First-principles data

Q: What does r2SCAN+D3(BJ) give for a 2D slab of RuSe<sub>2</sub> (ruthenium diselenide) [C2/m, monoclinic] (1-layer)?
A: The surface electron affinity is 4.39 eV.

Task: estimate the r²SCAN result for LiMoRuGa [F-43m] (at 600 K) (remark: metallic, and in good metals electrons carry most of the heat; the lattice part leaves out scattering by electrons, so may be too high).
Answer: lattice thermal conductivity 11 W/(m K), isotopically pure lattice thermal conductivity 12 W/(m K), lattice thermal conductivity in 100 nm grains 8.6 W/(m K), lattice thermal diffusivity 3.8 mm²/s, isochoric heat capacity 2.95 MJ/(m³ K) and heat capacity weighted anharmonic linewidth percent of frequency 1.5

Task: estimate the r2SCAN+rVV10 result for C<sub>13</sub>H<sub>16</sub>N<sub>2</sub>O<sub>5</sub> [P-1, triclinic].
Answer: mean Bader charge (C) 0.32 e, mean Bader charge (H) 0.08 e, mean Bader charge (O) -0.91 e and mean Bader charge (N) -0.45 e

Q: What does r2SCAN+U give for 3R-silver iron oxide?
A: The bulk over shear modulus is 3.65, the longitudinal sound speed is 5.58 km/s, the transverse sound speed is 2.50 km/s, the mean sound speed is 2.82 km/s, the Debye temperature is 362 K and the minimum lattice thermal conductivity is 1.1 W/(m K).

Q: What does r2SCAN + SOC give for pyrite-type osmium(IV) sulfide (remark: The undoped crystal's own electrons and holes change the coefficient by 10 μV/K or more up to 10²⁰ per cm³ at 300 K, up to 10²¹ at 600 K and up to 10²¹ at 900 K, and the second set's often at heavier doping and lower temperature too. Those values, of which some even have their sign reversed, hang on the gap, and on giving electrons and holes the same relaxation time. r2SCAN usually makes a gap too narrow. HSE06 gives these bands a gap of 0.67 eV)?
A: The undoped Seebeck coefficient with scattering by density of states (300 K) is -131 μV/K, the undoped Seebeck coefficient with scattering by density of states (600 K) is -88 μV/K and the undoped Seebeck coefficient with scattering by density of states (900 K) is -76 μV/K.

Q: What does ensemble Monte Carlo (on r2SCAN's valleys corrected by HSE06) give for kesterite Ag2ZnGeS4?
A: The fall of the electrons' velocity between the field of its maximum and twice that field is 27 %, the maximum drift velocity of electrons is 1.66 10⁷ cm/s, the field at which electrons reach 90% of their maximum velocity is 37 kV/cm, the electron mobility along the field by Monte Carlo is 590 cm²/(V s), the field at the electrons' peak velocity is 51 kV/cm and the mean energy of electrons at 100 kV/cm is 0.490 eV.

Q: What does r²SCAN give for alpha-indium(III) iodate?
A: The mean phonon frequency (In) is 167 cm-1, the mean phonon frequency (I) is 187 cm-1 and the mean phonon frequency (O) is 413 cm-1.

Q: What does r²SCAN give for ScAsO4 [Cmcm]?
A: The elastic constant (C11) is 247 GPa, the elastic constant (C12) is 72.8 GPa, the elastic constant (C13) is 62.8 GPa, the elastic constant (C22) is 101 GPa, the elastic constant (C23) is 45.4 GPa and the elastic constant (C33) is 140 GPa.

Task: estimate the r²SCAN result for Sr4ZnCdBi4 [Cm] (+2.4% biaxial strain in the (001) plane).
Answer: lowest optical phonon at the zone centre (negative if imaginary) 42.35 cm⁻¹

Experiment gives KHg (P-1) a volume of 36.73 Å³/atom (diffraction).
Q: What does r2SCAN+rVV10 give for KHg [Pm-3m, cubic]?
A: The volume is 34.7 Å³/atom.

Q: What does r2SCAN+rVV10 give for UNa2Cs2Se4 [C2/m]?
A: The mean Bader basin volume (Cs) is 39.7 Å³, the mean Bader basin volume (Na) is 9.4 Å³, the mean Bader basin volume (U) is 21.9 Å³ and the mean Bader basin volume (Se) is 41.3 Å³.

Experiment gives Bi2Se3 (R-3m) a band gap of 0.27 eV (tetradymite, 298 K).
Q: What does RS-DDH give for rhombohedral dibismuth triselenide [R-3m, rhombohedral]?
A: The calculated widest gap near the Fermi level is 0.624 eV and the calculated gap between filled and empty levels is 0.624 eV.

Q: What does r2SCAN+rVV10 give for Nb<sub>2</sub>NiSe<sub>2</sub>S<sub>4</sub> [C2/m, monoclinic] (for T = 300 K)?
A: The lattice thermal conductivity within one 100 nm grain (a) is 1.1 W/(m K), the lattice thermal conductivity within one 100 nm grain (b) is 18 W/(m K) and the lattice thermal conductivity within one 100 nm grain (c) is 4.8 W/(m K).

Experiment gives MgCl2 (R-3m) a band gap of 9.2 eV.
Task: estimate the HSE06 result for beta-anhydrous magnesium chloride.
Answer: calculated band gap 6.95 eV

Task: estimate the r2SCAN+rVV10 result for non-crystalline Ge<sub>35</sub>S<sub>35</sub>As<sub>30</sub> (remark: a learned potential made the glass).
Answer: density 3.99 g/cm³

Task: estimate the r2SCAN+rVV10 result for TaC(100) on top of α-W(100), lattice match 3.
Answer: work of separation 3.96 J/m², shortest distance across 2.20 Å and contact potential -0.746 eV